Computed values

crystal  space group  system  observed  functional  remark  result
BaU2O7  I4/mmm, #139  -  -  r2SCAN+rVV10  -  shear modulus 39 GPa; Young's modulus E 100 GPa
ordered Cd0.5Zn0.5Se  R3m, #160  +1.5% (0001) biaxial strain  unstrained Cd0.5Zn0.5Se (alloy, F-43m): band gap 2.1 eV (experimental value quoted from Adachi's 2009 compilation)  HSE06@PBE  -  calculated VBM–CBM gap 1.57 eV
InAl2As3  I-4m2, #119  -  -  PET-MAD-S 1.6+D3(BJ) (machine-learned potential)  -  lowest optical-branch frequency at the BZ center (negative for an imaginary mode) 66.95 cm⁻¹
CaCdCl4  C2/m, #12  -  -  r2SCAN+D3(BJ)  doubtful  hole conductivity effective mass (directional harmonic mean) 1.554 m0
TiVC2  P4/mmm, #123  -  -  r²SCAN  -  lowest optical-branch frequency at the BZ center (negative for an imaginary mode) 283.9 cm⁻¹
NaLi3Zn2I8  R-3m, #166  -  -  r2SCAN+rVV10  -  theoretical density 4.49 g/cm3; energy relative to the most stable decomposition products 29 meV per atom; cohesive energy per atom 2.55 eV per atom
zinc blende BP  F-43m, #216  -  formation enthalpy -27.6 kcal/mol (cubic, 298 K)  PBE+D3  -  formation enthalpy -0.51 eV per atom
NbO2Cl  Pnma, #62  -  -  r2SCAN+rVV10  -  theoretical density 3.65 g/cm3; energy relative to the most stable decomposition products 16 meV per atom; cohesive energy per atom 5.96 eV per atom
BaAlGeH  P3m1, #156  at a pressure of 4 GPa  -  GGA-PBEsol  -  lowest optical-branch frequency at the BZ center (negative for an imaginary mode) 121.3 cm⁻¹
Au2CrO4  I4_1/amd, #141  -  -  GGA-PBE  -  theoretical density 6.78 g/cm3; energy relative to the most stable decomposition products 16 meV per atom; cohesive energy per atom 4.19 eV per atom
ZrGeTe  P4/nmm  compare: elements  volume 21.42 Å³/atom (diffraction)  DFT-LDA  -  LDA equilibrium volume 20.60 Å3/atom; LDA-calculated formation enthalpy ΔHf at 0 K -0.885 eV per atom
LiMgNiPt  F-43m, #216  -  -  r²SCAN  -  theoretical density 8.90 g/cm3; cohesive energy per atom 3.78 eV per atom; electronic DOS g(EF) 0.349 per eV per atom
K4I3F  Pm-3m, #221  -  -  GGA-PBEsol  -  theoretical density 2.935 g/cm3; average distance from each atom to its closest neighbor 3.401 Å; a 6.802 Å; average distance between I and its 6 nearest neighbours 3.401 Å; average distance between F and its 6 nearest neighbours 3.401 Å
YCuSi  P63/mmc  -  -  r²SCAN  -  theoretical density 5.37 g/cm3; energy relative to the most stable decomposition products -82 meV per atom; cohesive energy per atom 4.96 eV per atom; electronic DOS g(EF) 0.41 per eV per atom
cubic double perovskite Sr2MnWO6  Fm-3m, #225  -  Sr2MnWO6 (P21/c): volume 12.92 Å³/atom (diffraction)  r2SCAN+U  -  mean atomic volume 13.1 Å3/atom
TiHfCN  P3m1, #156  -  -  WC  -  electronic density of states near the Fermi level (within about 0.2 eV) 0.396 states/eV per atom; mean Fermi speed 4.081 10⁵ m/s
ZrGeC2  R3m, #160  -  -  GGA-PBE  doubtful: it includes the strain energy of another functional's geometry  formation enthalpy 0.24 eV per atom
γ-CuI  -  -  volume 29.08 Å³/atom (diffraction)  r²SCAN  -  mean atomic volume 27.3 Å3/atom
VBr2  R-3m, #166  -  -  r2SCAN+rVV10  -  FM stabilisation energy with both spin configurations on a common structure -51.8 meV per magnetic atom; change in the magnetic energy difference (antiparallel minus parallel) per 1% volume increase 2.36 meV per magnetic atom; excess volume ΔV/V of the FM configuration over the antiparallel configuration 2.19 %; moment magnitude with parallel spin alignment relative to that with antiparallel alignment 1.02; −Δ(EFM − E_AFM)/(EFM − E_AFM) for a 1% volume increase 4.6 %; energy difference EFM − E_AFM at the same geometry 52 meV per magnetic atom
LiRhSeS  P3m1  -  -  GGA-PBE  -  theoretical density 5.34 g/cm3; energy relative to the most stable decomposition products 19 meV per atom; cohesive energy per atom 4.02 eV per atom
L1₁-ordered PtCu  -  at a pressure of 3 GPa  -  MACE-MPA-0 (machine-learned potential)  -  mean atomic volume 13.8 Å3/atom
LaOCl  P4/nmm, #129  at a pressure of 3 GPa  -  GGA-PBEsol  -  relative volume change -3.376 %
Ga3AlN4  Cm  -  Ga3AlN4 (alloy, P63mc): band gap 3.95 eV (film, 106 nm, 300 K, spectroscopic ellipsometry)  HSE06@PBE  -  calculated minimum direct band gap 3.735 eV
half-Heusler TiNiGe  -  -  -  r²SCAN  -  mean atomic volume 14.8 Å3/atom
BaPtS  Pnma  -  -  GGA-PBE  -  theoretical density 7.16 g/cm3; energy relative to the most stable decomposition products 178 meV per atom; cohesive energy per atom 4.74 eV per atom
Li2BeF4  Pbam, #55  -  -  HSE  -  calculated VBM–CBM gap 11.15 eV
TiNbC  P3m1, #156  -  -  GGA-PBEsol  -  formation enthalpy -0.60 eV per atom
YGa2  P6/mmm  -2.25% biaxial strain in the (11-20) plane  -  PET-OMAD-S (machine-learned potential)  without LO-TO splitting  top zone-centre optical mode 287 cm⁻¹
Li3(N3)Br2  C2/m, #12  -  -  r²SCAN  -  formation enthalpy -0.90 eV per atom
TiTaNi6  P-6m2, #187  -  -  r²SCAN  -  formation enthalpy -0.39 eV per atom
AcOSe  Cmce, #64  -  -  r2SCAN, with faces that PET-OMat relaxed and DFT didn't  -  formation energy of a 5 nm nanoparticle (slabs relaxed with an MLIP only) -2.730 eV per atom
Heusler ScPd2Ga  -  -  volume 15.97 Å³/atom (diffraction)  GGA-PBEsol  -  mean atomic volume 15.6 Å3/atom